compound  space group  system  functional  remark  result  observed
GaAl6P2As5  R3m  -  r2SCAN  -  calculated smallest direct gap 2.014 eV  -
In2Ge2O7  C2/m  on the lattice of Y2Ge2O7  r2SCAN  -  calculated smallest direct gap 1.991 eV  unstrained In2Ge2O7 (C2/m): band gap 4.43 eV
rock-salt YN  Fm-3m  -1% biaxial strain in the (111) plane  revTPSS  doubtful: the gap is so narrow that the bands may be crossed or inverted  calculated smallest direct gap 0.483 eV  unstrained YN (Fm-3m): smallest direct gap 1.45 eV (powder, optical absorption edge)
B4P3Sb  Amm2  +0.75% uniaxial strain along [100]  HSE06  -  calculated smallest direct gap 1.246 eV  -
Ba2AlNbO6  Fm-3m  +3% uniaxial strain along [111]  M06-SX  -  calculated smallest direct gap 4.929 eV  -
In2AlPAs2  Pm  on the lattice of In2GaPAs2  PBEsol  -  calculated smallest direct gap 0.394 eV  -
La2Te2S  R-3m  +3% biaxial strain in the (0001) plane, other dimensions held  HSE06+D3  -  calculated smallest direct gap 2.148 eV; hole mass (harmonic mean over directions) 1.189 m_e; energy relative to the unstrained cell 12.67 meV/atom; mean in-plane stress, positive in tension 1.814 GPa  -
NaBa2AgBr6  R3  -  r²SCAN+D3(BJ)-ATM  -  calculated smallest direct gap 3.647 eV  -
HfZrI4Cl2  C2  +1% biaxial strain in the (001) plane  HSE06+D3(BJ)  -  calculated smallest direct gap 0.741 eV  -
ordered In0.5Al0.5Sb  R3m  +2% biaxial strain in the (0001) plane  HSE06  -  calculated smallest direct gap 0.825 eV  -
ZrS3  P21/m  +2.25% uniaxial strain along [100]  HSE06+D3(BJ)  -  calculated smallest direct gap 1.980 eV; energy relative to the unstrained cell 3.372 meV/atom; uniaxial stress, positive in tension 2.445 GPa  unstrained ZrS3 (ZrSe3 type, P21/m): smallest direct gap 2.57 eV (single crystal, E perpendicular to b, optical absorption)
Na3Cu3As2Se2S6  P1  on the lattice of Na3Cu3P2Se2S6  B3LYP  -  calculated smallest direct gap 2.353 eV  -